DFT results

- cubic ReTeS in F-43m: vdW-DF3-opt2 D_calc 8.96 g/cm^3
- hafnium zirconium oxide (HfZrO4) in P-4m2, +1% strain applied along the [110] axis: SevenNet-0 (machine-learned potential) strain energy per atom 1.367 meV/atom, tension-positive uniaxial stress 3.826 GPa
- monoclinic lithium iron oxide (Li3Fe2O8) in C2: GGA-PBE total magnetic moment per atom 0.23 μB/atom
- tetragonal LaPbSn2 intermetallic in P4/mmm: r2SCAN, harmonic min ω_opt(Γ) (r2SCAN, < 0 if imaginary) 45 1/cm, ω_max(Γ) (r2SCAN, no LO-TO splitting) 134 1/cm, minimum r2SCAN phonon frequency at cell-doubling zone-boundary points (negative if imaginary) -31 1/cm, largest imaginary phonon frequency (r2SCAN, given as negative, 0 if none) -31 1/cm, highest r2SCAN phonon frequency 134 1/cm
- orthorhombic cesium palladium platinum selenide (Cs2PdPt2Se4) in Fmmm: r2SCAN+rVV10 D_calc 6.99 g/cm^3, signed distance to the hull of all other phases (positive above) -4 meV/atom, cohesive energy of the solid 4.06 eV/atom
- TlCl in P213: an optimally tuned hybrid with spin-orbit coupling calculated band-gap energy 3.89 eV [experimental value: TlCl (CsCl structure, Pm-3m): band gap 3.25 eV (4.2 K, indirect, X6+ to R6-)]
- rhombohedral lead titanium oxide (PbTiO3) in R3m: HSE06 calculated smallest direct gap 3.65 eV, D_calc 8.06 g/cm^3, signed distance to the hull of all other phases (positive above) 26 meV/atom [experimental value: PbTiO3 (tetragonal, P4mm): density 7.999 g/cm³ (single crystal)]
- trigonal gadolinium oxide (Gd2O3) in P-3m1, with the lattice vectors of La2O3: PBEsol0 (remark: doubtful: the step to a band edge, which was taken from another method's bands, may not hold here) calculated band-gap energy 5.52 eV [experimental value: unstrained Gd2O3 (Ia-3): band gap 5.4 eV (at an unstated temperature)]
- tetragonal sodium manganese gold arsenide (NaMn2AuAs2) in I4mm: r2SCAN+rVV10 total magnetic moment per atom 0.00 μB/atom
- orthorhombic TlPbOF in Pmn21: r2SCAN+rVV10 total magnetic moment per atom 0.00 μB/atom
- hexagonal scandium chromium carbide (ScCrC2) in P63/mmc: r²SCAN D_calc 4.83 g/cm^3, cohesive energy of the solid 6.07 eV/atom, DOS(EF) 0.37 per eV per atom
- monoclinic cesium chromium fluoride (CsCr2F6) in C2/m: r2SCAN+U calculated band-gap energy 0.63 eV
- orthorhombic manganese fluoride (Mn12F23) in Cmmm: r2SCAN+U+rVV10 D_calc 3.90 g/cm^3, signed distance to the hull of all other phases (positive above) 41 meV/atom
- tetragonal NaCa2MgPd2Cd4 in P4/mbm, pH: 7: a Pourbaix diagram (r2SCAN, with tabulated energies of ions and oxides) ΔG_pbx (pH 7, 0 V) 1.55 eV/atom, proportion of atoms other than O and H forming aqueous or gaseous species at 0 V and pH 7 60 %, volume ratio of oxygen-containing solid products to the parent phase at pH 7 and 0 V 0.0
- ringwoodite (Mg2SiO4): PET-MAD-S 1.6 (machine-learned potential) average lattice thermal conductivity at room temperature 29.76 W/(m·K), average lattice thermal conductivity of the isotopically pure crystal at room temperature 30.68 W/(m·K) [experimental value: Mg2SiO4 (forsterite, Pnma): thermal conductivity 3.3 W/(m K) (ceramic)]
- tetragonal barium hafnium titanium oxide (Ba2HfTiO6) in P4mm: r²SCAN optical dielectric constant 4.77, lowest zone-centre optical mode frequency 93 1/cm, frequency of the highest optical mode at the Γ point (LO–TO splitting included) 761 1/cm, mean polar phonon frequency 168 1/cm